{"compound": "C₁₀H₈AgN₃O₂", "space_group": "P2/c", "system": "hole transport", "method": "r2SCAN with spin–orbit coupling", "remark": "The undoped crystal's own electrons and holes change the coefficient by 10 μV/K or more up to 10¹⁹ per cm³ at 900 K, and the second set's often at heavier doping and lower temperature too. Those values hang on the gap, and on giving electrons and holes the same relaxation time. r2SCAN usually makes a gap too narrow. HSE06 gives these bands a gap of 2.16 eV", "Seebeck coefficient S at T = 900 K and doping concentration 1e+18 cm⁻³ [uV/K]": 423, "Seebeck coefficient S at T = 900 K and doping concentration 1e+19 cm⁻³ [uV/K]": 554, "Seebeck coefficient S at T = 900 K and doping concentration 1e+20 cm⁻³ [uV/K]": 369, "Seebeck coefficient S at T = 900 K and doping concentration 1e+21 cm⁻³ [uV/K]": 166}
{"compound": "C8H7Cl4N2O2", "space_group": "P21/m", "system": "at 1.5 GPa", "method": "r2SCAN+D3(BJ)", "a [Å]": 3.636, "lattice constant b [Å]": 16.28, "c lattice constant [Å]": 8.600, "density ρ [g cm⁻³]": 2.033, "mean nearest-neighbour distance [Å]": 1.267, "shortest H–neighbor distance in the first coordination shell [Å]": 1.015, "experiment": "C8H7Cl4N2O2 (P21/m): a = 3.793, b = 16.716, c = 8.855 Å (single crystal, 100 K, single-crystal X-ray diffraction, on the paper's own axes)"}
{"compound": "CdBiO₂I", "space_group": "I4mm", "method": "MACE-MPA-0 (machine-learned potential)", "V/N [Å^3/atom]": 21}
{"compound": "zircon-type YAsO4", "space_group": "I41/amd", "system": "Mg on Y's site", "method": "hybrid DFT (HSE06)", "remark": "further charges may be stable", "acceptor ionization energy (0/−1) [eV]": 0.87, "(0/−1) charge transition level below the CBM [eV]": 5.24}